Calculations on ordered Cs1.75Rb0.25PdI6 (Fmm2, no. 42) with HSEsol yield a theoretical E_gap of 1.4 eV. With DFT-HSE06, we obtain for the yttrium scandium arsenide Y2ScAs3 (I4/mmm, no. 139) a theoretical E_gap of 0.0 eV. With DFT-HSE06, we obtain for the potassium uranium oxide K2U7O22 (Pbam, no. 55) a theoretical E_gap of 3.5 eV. With GW (G0W0@r2SCAN), we obtain for LiNbO3-type MnTiO3 a theoretical E_gap of 3.1 eV. Calculations on AgBO2 (C2/m, no. 12) with GW (G0W0@r2SCAN) yield a theoretical E_gap of 3.6 eV. Calculations on Ag7Cu (P4/mmm) with vdW-DF3-opt2 yield a theoretical E_gap of 0.0 eV. Calculations on SrMg7Zn4O12 (P3m1) with r2SCANh yield a theoretical E_gap of 4.2 eV. With DFT-HSE06, we obtain for Ba3SrZn2W2O12 (R3m) a theoretical E_gap of 4.5 eV. Calculations on hexagonal WC (P-6m2, no. 187) with DFT-PBEsol yield a theoretical E_gap of 0.0 eV. When WC (P-6m2) is measured, the band gap is 0 eV (a metal, no gap). With DFT-r2SCAN, we obtain for the lanthanum gold aluminum silicide LaAuAlSi2 (I4mm, no. 107) a theoretical E_gap of 0.0 eV. Calculations on zircon-type ScPO4 (I41/amd, no. 141) with DFT-HSE06 yield a theoretical E_gap of 6.8 eV. Experimentally, ScPO4 (I41/amd) has an optical gap of 7.5 eV (powder, exciton peak in VUV luminescence excitation spectrum). With mBJ, we obtain for beta-GaS (P63/mmc) (on the r2SCAN+rVV10 structure) a theoretical E_gap of 2.2 eV. In the lab, it shows a band gap of 2.59 eV (beta polytype, hexagonal, 77 K). With HISS, we obtain for K2TeO4 (I4/mmm, no. 139) a theoretical E_gap of 4.0 eV. With WC, we obtain for TeS (P63mc, no. 186) a theoretical E_gap of 0.0 eV. With HSE12+SOC, we obtain for the aluminum sulfide Al2S3 (R-3, no. 148) a theoretical E_gap of 3.5 eV. Experiment gives Al2S3 (α, P61) a band gap of 4.1 eV (300 K). With DFT-HSE06, we obtain for the tantalum selenide Ta2Se3 (P21/m, no. 11) a theoretical E_gap of 0.0 eV. With DFT-HSE06, we obtain for CrMoNi8 (P4/m) a theoretical E_gap of 0.0 eV. Calculations on the magnesium zinc telluride Mg2ZnTe3 (Imm2, no. 44) with G0W0 with spin-orbit coupling yield a theoretical E_gap of 3.2 eV. With DFT-HSE06, we obtain for PbSnH2Cl8 (C2/m, no. 12) a theoretical E_gap of 4.0 eV. Calculations on Ca15NiIr4O24 (P2) with DFT-HSE06 yield a theoretical E_gap of 1.3 eV. Calculations on trigonal Li2ZrF6 with BLYP yield a theoretical E_gap of 6.7 eV. With G0W0 with spin-orbit coupling, we obtain for ordered In0.5Al0.5Te0.5Se0.5 (R3m, no. 160) a theoretical E_gap of 1.0 eV. With DFT-HSE06, we obtain for kotoite-type Ni3(BO3)2 a theoretical E_gap of 4.9 eV. With DFT-HSE06, we obtain for Pb2SSe (I41/amd) (at 2 GPa) a theoretical E_gap of 0.7 eV. In experiments on PbS0.5Se0.5 (alloy, Fm-3m) at ambient pressure, the band gap is 0.33 eV (300 K). Calculations on Sr2CaSiO (P4/mmm, no. 123) with DFT-HSE06 yield a theoretical E_gap of 0.0 eV. Calculations on Nb8C2N (C2/m, no. 12) with DFT-r2SCAN yield a theoretical E_gap of 0.0 eV. With DFT-HSE06, we obtain for BaBi2Ta2O9 (Cmc21) a theoretical E_gap of 3.7 eV. Calculations on Pb4Cd2S3Se3 (C2/m) (+1.5% uniaxial strain along [010]) with DFT-HSE06 yield a theoretical E_gap of 0.9 eV. Calculations on Ti3Sn (Cmcm) (at 12 GPa) with DFT-r2SCAN yield a theoretical E_gap of 0.0 eV. Calculations on the cesium sodium silver oxide CsNa2AgO2 (I4/mmm, no. 139) with DFT-r2SCAN yield a theoretical E_gap of 2.3 eV. Calculations on the potassium lead vanadium chloride K2PbVCl6 (P-1, no. 2) with DFT-HSE06 yield a theoretical E_gap of 3.6 eV. With DFT-HSE06, we obtain for ilmenite-type CaSnO3 a theoretical E_gap of 4.8 eV. Experimentally, it has a band gap of 4.4 eV (powder, optical absorption).